DFT results

[r²SCAN] Ga2Ti7O6 (40-1) surface [#12]: surface energy per unit area = 1.3 J m⁻²
[HSE] K4P2O7 [P63/mmc], (10-10) surface, ending in 2 K (out of K2P2O) over 2 O, P2O (out of K2P2O) and 4 O, from the bulk band edges: surface electron affinity = 0.4 eV
[r²SCAN] Tb4CoCd [#216]: electron-phonon resistivity at 300 K = 160 μΩ cm
[r2SCAN+rVV10] NaOsO3 [Pnma] (remark: doubtful: it includes the strain energy of another functional's geometry): ΔEf = -1.4 eV atom⁻¹
[r2SCAN (on a learned potential's structures, which DFT didn't relax again where its forces were small, with any size correction from that potential's own relaxations)] SiC [#26], ion: Cu, by: interstitial, directions: 1 (remark: here with no correction for the supercell's size): interstitial Cu migration barrier along the lowest-energy path = 3.49 eV
[HSE] AlMo4S8 [R3m]: magnitude of the largest Mo magnetic moment within atomic spheres = 0.18 Bohr magnetons
[HSE] hexagonal GaP, (11-20)-plane biaxial strain: +1.5%, cell clamped out of plane: calculated energy gap = 2.1 eV [experimental value: GaP (P63mc): band gap 2.19 eV (nanostructure, film, 10 K, photoluminescence excitation)]
[r2SCAN shifted to the HSE06 gap] Sr3OsN3 [#176]: refractive index perpendicular to the c axis at 589 nm = 2.19, nc(589 nm) = 1.65
[r²SCAN] Y4As3 [#166], external pressure of 4 GPa: unit-cell parameter a = 4.027 Å, lattice parameter c = 37.90 Å, theoretical density = 5.432 g/cm3, mean nearest-neighbour (NN) spacing = 2.802 Å
[r2SCAN+rVV10] YAu3P2 [#12]: theoretical density = 8.98 g/cm3, crystal binding energy relative to isolated atoms = 4.26 eV atom⁻¹, Fermi-level density of states = 0.102 per eV per atom
[r²SCAN] BiScSbO6 [#163]: electric field gradient Vzz at Bi = -2.50 ×10²¹ V/m², electric field gradient asymmetry η at the bismuth nucleus = 0.00, abs(CQ) for Bi = 25.5 MHz, frequency of the uppermost Bi NQR line = 4.25 MHz, electric field gradient Vzz at Sc = 3.20 ×10²¹ V/m², electric field gradient asymmetry η at the scandium nucleus = 0.00
[r²SCAN] BeCdSn2P4 [I-4], (114) surface (remark: may be polar): surface energy per unit area = 0.8 J m⁻²
[r2SCAN+rVV10] Ba3LaInSe6 [R-3c]: In–Se nearest-neighbor distance = 2.78 Å, La–Se nearest-neighbor distance = 3.00 Å, Ba–Se nearest-neighbor distance = 3.32 Å
[r²SCAN] Ca2PdInO6 [P21/c]: Pd–O nearest-neighbor distance = 1.99 Å, In–O nearest-neighbor distance = 2.13 Å, Ca–O nearest-neighbor distance = 2.30 Å
[r2SCAN with HSE06 band edges] Pb3ZrTi2O9 [#25], H_i center, at the chemical potential limit most favorable to the defect: ΔEf(q = +1) with the Fermi energy at the VBM = -1.17 eV, ΔEf(q = -1) with the Fermi energy at the VBM = 4.28 eV
[r2SCAN+rVV10] ordered Cs0.25Na0.75I [#65]: cesium 5p occupation number per atom = 6.0, centre of gravity of the occupied Cs 5p states with respect to the top of the valence band = -6.90 eV, iodine 5p occupation number per atom = 5.7, centre of gravity of the occupied I 5p states with respect to the top of the valence band = -0.82 eV
[r²SCAN] Ta4PtSi [P4/mcc]: B0 = 233 GPa
[HSE] W3GeSi5 [I4mm]: calculated energy gap = 0.0 eV
[r2SCAN+U] AlCrO4 [Cmmm]: electric field gradient Vzz at Al = -0.43 ×10²¹ V/m², electric field gradient asymmetry η at the aluminum nucleus = 0.06, abs(CQ) for Al = 1.54 MHz, frequency of the uppermost Al NQR line = 0.462 MHz, electric field gradient Vzz at Cr = 3.26 ×10²¹ V/m², electric field gradient asymmetry η at the chromium nucleus = 0.49
[r2SCAN+rVV10 with HSE06 band edges] P-3m1 SrMg2Sb2 (10-11)/Pna2_1 BeSiN2 (100) junction: valence-band offset (film minus the substrate) = 2.57 eV, conduction-band offset (film minus the substrate) = -2.64 eV
[HSE] monoclinic Ga2O3, V_O–V_Ga (remark: v_Ga–v_O can rearrange into a lower defect; v_Ga can rearrange into a lower defect): pair binding energy ((V_Ga–V_O) (q = -1) formed from V_Ga (q = -3) + V_O (q = +2), > 0 is attractive) = 3.54 eV
[r2SCAN+rVV10] LiTi3S6 (0001) surface [#164], S-terminated, with Ti and S beneath: work function φ = 5.5 eV
[r²SCAN] Sc4InY2Sb7 [#166], external pressure of 4.5 GPa: average DOS within approximately ±0.4 eV of the Fermi level = 0.263 states/eV per atom
[r2SCAN with HSE06 band edges] fresnoite (Ba2TiSi2O8), K_Ba center (remark: further charges may be stable): ZPL (e⁻ capture at q = 0) = 4.41 eV, relaxation energy for electron capture in charge state 0 = 1.68 eV, mean phonon energy of the q → q − 1 electron-capture transition with q = 0 = 66 meV, lower bound to the Huang-Rhys S factor for electron capture at a centre in charge state 0 = 25.4, classical electron capture barrier for charge state 0 = 1.11 eV, peak photon energy emitted if electron capture by the 0 charge state is radiative = 2.73 eV
[r2SCAN+rVV10] C5H4ClNO3S [#14]: electric field gradient Vzz at N = 2.19 ×10²¹ V/m², electric field gradient asymmetry η at the nitrogen nucleus = 0.10, abs(CQ) for N = 1.08 MHz, frequency of the uppermost N NQR line = 0.838 MHz, electric field gradient Vzz at S = 2.65 ×10²¹ V/m², electric field gradient asymmetry η at the sulfur nucleus = 0.50
[r2SCAN+U] Bi2MnPd3O8 [#2]: stiffness matrix element C45 = 15.3 GPa, stiffness matrix element C46 = 8.7 GPa, stiffness matrix element C56 = 0.3 GPa
[r2SCAN+rVV10] Na2PmErTe4 [P2/m]: m*_DOS (electrons) = 1.0 mₑ, electron effective density of states (Nc) at room temperature = 2.5e+19 per cm³, spacing of the two lowest CBs = 0.02 eV, hole effective mass mp* = 0.54 mₑ, effective hole mass for density of states calculations = 0.97 mₑ, effective density of states for holes at room temperature = 2.4e+19 per cm³
[r²SCAN] CuSnAs [#186]: theoretical density = 6.390 g/cm3, mean nearest-neighbour (NN) spacing = 2.500 Å, unit-cell parameter a = 3.973 Å, lattice parameter c = 9.777 Å, average Sn-site bond length (7 nearest neighbors) = 2.876 Å
[r²SCAN] Ca3CuGa3Si2 [#189] (remark: metallic, and in good metals electrons carry most of the heat): Pugh's ratio B/G = 1.39, longitudinal sound velocity = 5.46 km s⁻¹, transverse sound velocity = 3.31 km s⁻¹, Debye-averaged speed of sound = 3.66 km s⁻¹, Debye temperature = 404 K, amorphous limit of the lattice thermal conductivity = 0.92 W/mK
[r²SCAN] Sr2Ga2SiO7 [#4]: shear modulus = 48.0 GPa, E = 124 GPa, Poisson's coefficient ν = 0.29, theoretical density = 4.47 g/cm3, K = 98.2 GPa, universal elastic anisotropy (AU) = 0.18
[r²SCAN] Ti4Mo2Zn3C3 [#15]: ΔEf = -0.5 eV atom⁻¹
[r²SCAN] Sc2Cu2Sb [#127]: scandium 3d occupation number per atom = 1.9, EF-referenced center of mass of the occupied Sc 3d partial DOS = -1.90 eV, copper 3d occupation number per atom = 9.7, EF-referenced center of mass of the occupied Cu 3d partial DOS = -3.51 eV, antimony 5s occupation number per atom = 1.6, EF-referenced center of mass of the occupied Sb 5s partial DOS = -10.14 eV